Simulation summary

Calculations on Ag2MgP2S6 (C2/c) with HSE06 yield a computed least direct gap of 3.71 eV and a computed band gap with spin-orbit coupling of 3.55 eV.

With HSE06, we obtain for Tl3SbBr6 (P4_2/m) a computed least direct gap of 2.85 eV, a computed band gap with spin-orbit coupling of 2.30 eV and a computed least direct gap with spin-orbit coupling of 2.48 eV.

Calculations on Rb2Ca2USe6 (C2/m) with HSE06 yield a computed least direct gap of 2.13 eV, a computed band gap with spin-orbit coupling of 1.90 eV and a computed least direct gap with spin-orbit coupling of 1.90 eV.

With r2SCANh, we obtain for Tl3AsS4 fangite (on the r2SCAN+rVV10 structure) a computed least direct gap of 2.28 eV. When Tl3AsS4 (Pnma) is measured, the band gap is 1.8 eV.

Calculations on SrYSi4N7 (P6_3mc) with HSE06 yield a computed least direct gap of 4.33 eV.

Calculations on KLaIn2Br6 (R3) with HSE06 yield a computed least direct gap of 4.19 eV and a computed band gap with spin-orbit coupling of 3.91 eV.

Calculations on Rb3SmTb2S6 (C2/m) with HSE06 (remark: 4f levels left out) yield a computed least direct gap of 3.54 eV.

With r2SCAN+U, we obtain for ZnMo2O4 (Pnma) a computed least direct gap of 2.74 eV.

With HSE06, we obtain for Na2PdNpO6 (R-3) a computed least direct gap of 2.63 eV.

With HSE06, we obtain for alpha-bismuth niobate a computed least direct gap of 4.53 eV, a computed band gap with spin-orbit coupling of 4.17 eV, a density of 7.24 g/cm³ and an energy above competing phases of -37 meV/atom. As measured, it has a band gap of 3.08 eV (powder, diffuse reflectance). As measured, BiNbO4 (phase not stated) has a density of 7.297 g/cm³ (from XRD lattice parameters). As measured, BiNbO4 (P-1) has an optical gap of 3.36 eV (at an unstated temperature, by diffuse reflectance, on a polycrystal).

Calculations on Ba8V7O22 (R-3m) with HSE06 yield a computed least direct gap of 0.74 eV.

With HSE06, we obtain for RbAmTe2 (R-3m) a computed least direct gap of 0.98 eV.

With HSE06, we obtain for C13H14AgClN2O4S2 (P-1) a computed least direct gap of 3.64 eV and a computed band gap with spin-orbit coupling of 3.59 eV.

With HSE06, we obtain for Sr2CaSnS4 (P2/m) a computed least direct gap of 2.65 eV, a computed band gap with spin-orbit coupling of 2.45 eV and a computed least direct gap with spin-orbit coupling of 2.62 eV.

Calculations on SbICl4 (P1) with HSE06 yield a computed least direct gap of 1.74 eV, a computed band gap with spin-orbit coupling of 1.74 eV and a computed least direct gap with spin-orbit coupling of 1.76 eV.

With HSE06, we obtain for C3H9Al3NO14P3 (Cc) a computed least direct gap of 6.64 eV and a computed band gap with spin-orbit coupling of 6.62 eV.

With HSE06, we obtain for PtGeS (Pca2_1) a computed least direct gap of 1.96 eV and a computed band gap with spin-orbit coupling of 1.39 eV.

Calculations on Na3La2UTe6 (C2/m) with HSE06 yield a computed least direct gap of 1.38 eV.

Calculations on Y2MoO6 (I4_1/acd) with r2SCAN yield a computed least direct gap of 2.83 eV.

Calculations on Sb4O7 (P-1) with HSE06 yield a computed least direct gap of 3.84 eV, a computed band gap with spin-orbit coupling of 3.72 eV and a computed least direct gap with spin-orbit coupling of 3.82 eV.

With HSE06, we obtain for NaNpTiO6 (P-31c) a computed least direct gap of 3.05 eV, a computed band gap with spin-orbit coupling of 2.74 eV and a computed least direct gap with spin-orbit coupling of 2.74 eV.

Calculations on CsAmS2 (R-3m) with HSE06 yield a computed least direct gap of 2.09 eV.

Calculations on MnTcO4Cl (C2/m) with HSE06 yield a computed least direct gap of 2.42 eV.

Calculations on MgZnMnO4 (Imma) with HSE06 yield a computed least direct gap of 3.32 eV.